DFT results

Ca2NiPtP2 (Pmc21) / r²SCAN / B_0: 99 GPa
Br6MgPmTl (P-31c, #163) / r²SCAN+rVV10 / ΔE_f: -1.70 eV atom⁻¹
InO6PtSr2 (P2_1/c, #14) / r²SCAN / square root of the a-axis mean-square displacement of In at 298 K: 0.064 angstrom / rms displacement u_rms of In along [010] at T = 298 K: 0.064 angstrom / root-mean-square displacement of indium along the c axis at 298 K: 0.064 angstrom / square root of the a-axis mean-square displacement of O at 298 K: 0.090 angstrom / rms displacement u_rms of O along [010] at T = 298 K: 0.096 angstrom / root-mean-square displacement of oxygen along the c axis at 298 K: 0.092 angstrom
CuPdTe2 (C2/m, #12) / r²SCAN / electric field gradient V_zz at Cu: 1.24 ×10²¹ V/m² / electric field gradient asymmetry η at the copper nucleus: 0.94 / magnitude of the Cu quadrupole coupling constant: 6.62 MHz / highest NQR transition frequency for Cu: 3.77 MHz
NdAlSi2 (P-3m1) / HSE06 / net magnetization: 0.78 Bohr magnetons per atom
AuBaPd2 (R-3m, #166) / PET-OMat-S (machine-learned potential) (remark: without LO-TO splitting) / top zone-centre optical mode: 164 cm-1
AgCs3F6 (I4/mmm, #139) / r²SCAN shifted to the HSE06 gap / calculated optical absorption onset relative to E_g: 0.30 eV / direct absorption onset at α = 10 μm⁻¹: 4.72 eV / α_direct at λ = 589 nm: 0.00 per μm / theoretical maximum power conversion efficiency of a 0.5 μm thick solar cell from direct absorption: 11.7 %
KPr2Te3 (P-3m1) / r²SCAN+rVV10 / shear modulus μ: 22 GPa / Young's modulus: 54 GPa
Immm K2PtS2 (001)/Fm-3m SrO (100) heterojunction / r²SCAN+rVV10 with HSE06 band edges / valence band offset (K2PtS2 relative to SrO): 0.574 eV / conduction band offset (K2PtS2 relative to SrO): -1.80 eV
CoMnO3 (R3, #146), lattice parameters set to CoNbO3 values / r²SCAN / net magnetization: 0.60 Bohr magnetons per atom [experimental value: unstrained CoMnO3 (ilmenite, R-3): saturation moment per atom 0.144 μB (extrapolated to 0 K and infinite field)]
tetragonal IrTi, -0.8% axial strain in the [001] direction / r²SCAN / atomic volume: 14.8 A^3/atom [experimental value: unstrained IrTi (P4/mmm): volume 15.21 Å³/atom (diffraction)]
BCo3Zn (Pm-3m, #221) / r²SCAN / mass density: 7.61 g/cm³ / E_coh per atom: 4.29 eV atom⁻¹ / density of states at the Fermi energy: 0.299 per eV per atom
Br6Na2PuTl (R3, #146) / r²SCAN+rVV10 / on-site magnetic moment m_Pu: 4.81 μ_B
Al5BaCu2 (Immm, #71) / r²SCAN / magnitude of the Cu quadrupole coupling constant: 3.38 MHz / highest NQR transition frequency for Cu: 1.87 MHz
C2/c ZnSiO3 (100)/Ibam SiS2 (100) heterojunction / r²SCAN+rVV10 with HSE06 band edges / valence band offset (ZnSiO3 relative to SiS2): 0.09 eV / conduction band offset (ZnSiO3 relative to SiS2): 1.76 eV
Al3NbZr4 (P4/mmm, #123) / r²SCAN / ΔE_f: -0.36 eV atom⁻¹